DFT results

Y6Se9S2 (Pm, no. 6)
functional: DFT-r2SCAN
formation energy: -1.92 eV per atom

RbBeSbF6 (P21, no. 4)
functional: DFT-r2SCAN
formation energy: -2.97 eV per atom

M'-type YTaO4, P2/c symmetry prior to optimization
functional: RPBE
remark: doubtful: it includes the strain energy of another functional's geometry
formation energy: -3.09 eV per atom
experiment: formation enthalpy = -3.571 eV/atom (M' monoclinic, powder, 298 K, oxide melt solution calorimetry with literature oxide enthalpies)

Y2O2(SeO3) (Pnma)
functional: r2SCAN+rVV10
formation energy: -2.83 eV per atom

LaIrSi3 (I4mm, no. 107)
functional: DFT-PBEsol
formation energy: -0.92 eV per atom

KScTe2 (R-3m, no. 166)
functional: DFT-r2SCAN
formation energy: -1.49 eV per atom

TiMoC (I-4m2)
functional: DFT-PBEsol
formation energy: -0.45 eV per atom

BeGeF4 (C2221, no. 20)
functional: HSE06+D3
formation energy: -2.68 eV per atom

MgH2P2O5 (Fdd2, no. 43)
functional: DFT-PBE
formation energy: -1.82 eV per atom

TlBr (P212121, no. 19)
functional: r2SCAN+rVV10
formation energy: -0.92 eV per atom
experiment: TlBr (Pm-3m): formation enthalpy = -173.2 kJ/mol (298.15 K)

CaAl2H2 (P6/mmm, no. 191)
functional: DFT-r2SCAN
formation energy: -0.28 eV per atom

CeZnF6 (Fm-3m, no. 225)
functional: r2SCAN+U
formation energy: -3.42 eV per atom

HfTiS6 (Pm, no. 6)
functional: HSE06+D3
formation energy: -1.26 eV per atom

Ba2Tl3Ga (P3m1, no. 156)
functional: DFT-r2SCAN
formation energy: -0.49 eV per atom

Au2AgIn (P3m1, no. 156)
functional: DFT-PBEsol
formation energy: 0.00 eV per atom

Ti2OsCu2 (I4/mmm, no. 139)
functional: DFT-PBE
formation energy: -0.35 eV per atom

B3O4Cl (C2)
functional: r2SCAN+rVV10
formation energy: -2.33 eV per atom

Mg3Zr5 (I4/mmm, no. 139)
functional: DFT-r2SCAN
formation energy: 0.08 eV per atom

Tl3SnSbSe4 (Cm, no. 8)
functional: r2SCAN+rVV10
formation energy: -0.37 eV per atom

Na12Cu3Se8 (I-4m2, no. 119)
functional: r2SCAN+rVV10
formation energy: -0.90 eV per atom

TaNiSn (F-43m, no. 216)
functional: DFT-PBE
formation energy: -0.07 eV per atom

Eu(OH)Br2 (Pmmn, no. 59)
functional: DFT-r2SCAN
formation energy: -1.84 eV per atom

Rb2GeS3 (C2/m, no. 12)
functional: DFT-r2SCAN
formation energy: -1.12 eV per atom

YFe(BO3)2 (R-3, no. 148)
functional: r2SCAN+U
formation energy: -2.81 eV per atom